{"formula": "cubic Cu2LiSi", "sg": "Fm-3m", "case": "P = 10 GPa", "expt.": "Cu2LiSi (Fm-3m) at ambient pressure: volume 12.04 Å³/atom (diffraction)", "xc": "r2SCAN", "atomic volume [Å³/atom]": 10.8}
{"formula": "monoclinic InTm2Na3Se6", "sg": "C2/m", "case": "Zr_Tm center", "xc": "r2SCAN+rVV10 with HSE06 band edges", "remark": "further charges may be stable", "unpaired electron count excluding 4f shells at charge +1": 0.00, "unpaired electron count excluding 4f shells at charge 0": 1}
{"formula": "tetragonal CoLaB", "sg": "P4/nmm", "xc": "r2SCAN+rVV10", "theoretical band gap of the monolayer [eV]": 0.00}
{"formula": "orthorhombic MoNbB(131) slab", "sg": "Cmcm", "xc": "r2SCAN", "surface energy γ [J/m2]": 3.21}
{"formula": "hexagonal PtCoFe", "sg": "P63/mmc", "case": "P = 6 GPa", "xc": "PBEsol+DMFT", "maximum dynamically screened moment of a d shell in the paramagnetic state [μB]": 2.454, "maximum instantaneous local moment of a d shell [μB]": 2.715}
{"formula": "orthorhombic SnScCuSe3", "sg": "Pnma", "case": "119Sn Mössbauer effect", "xc": "r2SCAN", "Sn Mössbauer isomer shift with respect to CaSnO3 or SnO2 [mm/s]": 3.48, "Mössbauer quadrupole splitting of tin [mm/s]": -1.15, "principal EFG component V_zz at the Sn site [×10²¹ V/m²]": 12.3, "EFG asymmetry parameter η at the Sn site": 0.90}
{"formula": "AgCuSb", "sg": "F-43m", "xc": "PET-OMat-S (machine-learned potential)", "Hill shear modulus [GPa]": 22.60, "VRH Young's modulus [GPa]": 61.35, "C11 [GPa]": 96.60, "C12 [GPa]": 59.04, "C44 [GPa]": 25.59, "Poisson's ratio (Hill)": 0.357}
{"formula": "monoclinic Co3Sr3O8", "sg": "Cm", "xc": "r2SCAN+U shifted to the HSE06 gap", "refractive index in the long-wavelength limit": 2.68, "electronic dielectric constant": 7.16, "n(589 nm)": 2.95, "birefringence Δn at long wavelengths": 0.183, "birefringence Δn at 589 nm": 0.412, "direct absorption onset at α = 1 μm⁻¹ [eV]": 1.31}
{"formula": "tetragonal Hg4MgSe5", "sg": "I-4m2", "xc": "r2SCAN+rVV10", "average volume of magnesium atoms by Bader partitioning [Å^3]": 6.9, "average volume of mercury atoms by Bader partitioning [Å^3]": 27.2, "average volume of selenium atoms by Bader partitioning [Å^3]": 33.6}
{"formula": "monoclinic CoNiAs2S2", "sg": "P21", "xc": "r2SCAN", "ΔH_f [eV per atom]": -0.42}
{"formula": "hexagonal Ga2FeTa3Zr3", "sg": "P-62m", "xc": "r2SCAN", "atomic volume [Å³/atom]": 18.1}
{"formula": "orthorhombic VInO4(011) slab", "xc": "r2SCAN", "surface ionization potential (IP) [eV]": 7.91}